In the gas phase, sulfur has an ionization energy of 1000 kJ/mol as a free atom. In the gas phase, erbium has an ionization energy of 589 kJ/mol as a free atom.